Simulation summary

Eu2TeF2 (space group I4/mmm) was studied in r²SCAN, where its site moments (Eu) equals 6.75 μB and its site moments (Te) equals -0.06 μB.

NbFePt3 (space group C2/c) was studied in r²SCAN, where its site moments (Nb) equals -0.21 μB and its site moments (Fe) equals 3.18 μB.

Within r²SCAN, Ti₂MoAl₃ (space group Cmmm, #65) is found to have a site moments (Ti) of 0.20 μB and a site moments (Mo) of -0.19 μB.

Ba₂Sr₂In₂N (space group I4₁/amd, #141) was studied in r²SCAN, where its site moments (In) equals 0.09 μB.

Within r²SCAN, Sc12Pt6In (space group Im-3) is found to have a site moments (Sc) of 0.05 μB.

Within r²SCAN, manganese silicide (space group P2₁/c, #14) is found to have a site moments (Mn) of 2.07 μB and a site moments (Si) of -0.13 μB. Experimentally, MnSi (cubic B20, P213) has an ordered moment of 0.4 μB (for Mn, 0 K).

Within r²SCAN, EuYGe₂O₇ (space group C2, #5) is found to have a site moments (Eu) of 5.94 μB.

BaMgZn₂Al (space group I4̄m2, #119) was studied in r²SCAN, where its site moments (Ba) equals 0.06 μB and its site moments (Mg) equals 0.04 μB.

Within r²SCAN, Ca₂Fe₂Ni₁₅ (space group R3̄m, #166) is found to have a site moments (Ca) of -0.06 μB and a site moments (Fe) of 3.05 μB.

Within r²SCAN, CoSi64 (space group R-3m) is found to have a site moments (Co) of 1.06 μB.

Cs₂Mg₃NpF₁₂ (space group R3̄m, #166) was studied in r2SCAN+U, where its site moments (Np) equals 2.59 μB.

Within r²SCAN, Ti₅MnFe₆ (space group Immm, #71) is found to have a site moments (Mn) of 3.27 μB.

Within r2SCAN+rVV10, PaPuSe₄ (space group P4/mmm, #123) is found to have a site moments (Pa) of 0.15 μB, a site moments (Pu) of 4.81 μB and a site moments (Se) of -0.06 μB.

Within r2SCAN+rVV10, C8H10MnN12 (space group P-1) is found to have a site moments (Mn) of 4.18 μB.

Ag₂NiRhO₄ (space group P2/m, #10) was studied in r²SCAN, where its site moments (Ni) equals 1.21 μB and its site moments (Rh) equals -0.17 μB.

Within r²SCAN, ZrTi₄Se₈ (space group R3̄m, #166) is found to have a site moments (Zr) of 0.04 μB.

PbCoRuO₆ (space group P312, #149) was studied in r2SCAN+U, where its site moments (Co) equals 0.06 μB, its site moments (Ru) equals 1.46 μB and its site moments (O) equals 0.13 μB.

Within r²SCAN, Na₄Pu₃WN₈ (space group C2/m, #12) is found to have a site moments (W) of 0.11 μB.

W₂Mn₂₁C₆ (space group Fm3̄m, #225) was studied in r²SCAN, where its site moments (W) equals -0.37 μB.

La4NiIn (space group P21/m) was studied in r²SCAN, where its site moments (In) equals -0.04 μB.

Within r²SCAN, Ni₈RuSe₈ (space group Fm3̄m, #225) is found to have a site moments (Ni) of 0.06 μB.

Within r²SCAN, Ni₂VAl (space group P4/mmm, #123) is found to have a site moments (Ni) of 0.45 μB and a site moments (V) of 1.23 μB.

Within r2SCAN+U, CaLaMnRuO₆ (space group Pc, #7) is found to have a site moments (Mn) of 3.99 μB and a site moments (Ru) of -1.40 μB.

Within r²SCAN, TaNi₄Pd (space group F4̄3m, #216) is found to have a site moments (Ta) of -0.07 μB and a site moments (Ni) of 0.22 μB.

Within r²SCAN, Co₂NiPd (space group P4/nmm, #129) is found to have a site moments (Ni) of 0.82 μB and a site moments (Pd) of 0.27 μB.

Ca₃NpPu₂N₆ (space group C2/m, #12) was studied in r²SCAN, where its site moments (Np) equals 2.23 μB and its site moments (Pu) equals 3.91 μB.

KUBS4 (space group P21/m) was studied in r²SCAN, where its site moments (U) equals 1.92 μB.

Within r2SCAN+U, Rb₃PuO₄ (space group P2/c, #13) is found to have a site moments (Pu) of 2.79 μB.

NaCuGaF₆ (space group P3̄1c, #163) was studied in r²SCAN, where its site moments (Cu) equals 0.79 μB.

Cm2SiBr2 (space group P-3m1) was studied in r2SCAN+rVV10, where its site moments (Cm) equals 6.78 μB and its site moments (Si) equals -0.15 μB.

Li₅Ni₄CoO₁₀ (space group C2/m, #12) was studied in r2SCAN+U, where its site moments (Co) equals -0.07 μB.

Within r²SCAN, V₄Fe (space group C2/m, #12) is found to have a site moments (Fe) of -1.69 μB.